DFT results

compound	symmetry	theory	cell volume per atom [Å³ per atom]	experiment
calcium magnesium disilicate (CaMgSi$_{2}$O$_{6}$)	P$\bar{1}$	DFT-r2SCAN	11.8	CaMgSi2O6 (C2/c): volume = 10.98 Å³/atom (diffraction)
Cd$_{2}$STe	R$\bar{3}$m	DFT-r2SCAN	24.2	-
K2Hg3Sn2F12	C2/m	DFT-r2SCAN	16.9	-
monoclinic yttrium(III) oxide	C2/m	r2SCAN+rVV10	13.6	Y2O3 (Ia-3): volume = 14.87 Å³/atom (diffraction)
Cu$_{2}$TeS$_{3}$	Cc	HSEsol	19.6	-
CaPd2As2	P4/mmm	DFT-r2SCAN	19.2	-
ZnCd3O4	Pm-3m	DFT-PBEsol	12.4	-
WGeSi	P4/nmm	DFT-r2SCAN	14.2	-